Values from experiment

composition	unit cell volume (measured)
ReGaSi (primitive tetragonal, ordered MoSi2-related, P4/nmm, 6 atoms per cell, single crystal, 300 K, single-crystal X-ray diffraction)	82.16 Å³, or 13.69 Å³ per atom
YFe4P12 (filled skutterudite, Im-3, Z = 2)	473 Å³, or 13.91 Å³ per atom
ErPtGe (Pnma, Z = 4, single crystal, single-crystal diffraction)	225.2 Å³, or 18.77 Å³ per atom
Rb4PbO3 (Pbca, Z = 8, diffraction)	1590 Å³, or 24.84 Å³ per atom
LuMn6Ge6 (P6/mmm, 13 atoms per cell, diffraction)	190.9 Å³, or 14.68 Å³ per atom
Si3N4 (α, P31c, 28 atoms per cell, X-ray diffraction)	292.5 Å³, or 10.44 Å³ per atom
BaH7C2PO8 (P21/c, Z = 4, 293 K, diffraction)	803.8 Å³, or 10.58 Å³ per atom
NiH (NaCl type, Fm-3m, 8 atoms per cell)	52.31 Å³, or 6.54 Å³ per atom
KAgN2O6 (P21/c, 40 atoms per cell, diffraction)	563.1 Å³, or 14.08 Å³ per atom
Ni3In7 (γ brass with voids, Im-3m, Z = 4, composition uncertain, 70-72 at.% In)	773.6 Å³, or 19.34 Å³ per atom
UAl3 (L1_2, Pm-3m, Z = 1)	77.42 Å³, or 19.35 Å³ per atom
MnBC5Cl2O5 (Fdd2, Z = 8, 173 K, diffraction)	1937 Å³, or 17.30 Å³ per atom
C5H4N7O5 (P-1, 42 atoms per cell, 173 K, diffraction)	437.1 Å³, or 10.41 Å³ per atom
Pb2Au (CuAl2 type (C16), I4/mcm, 12 atoms per cell)	301.4 Å³, or 25.11 Å³ per atom
Nb3Cl7 (Cmce, 80 atoms per cell, diffraction)	1822 Å³, or 22.77 Å³ per atom
Li6UO6 (R-3, hexagonal axes, 39 atoms per cell, single crystal, X-ray diffraction)	449.1 Å³, or 11.52 Å³ per atom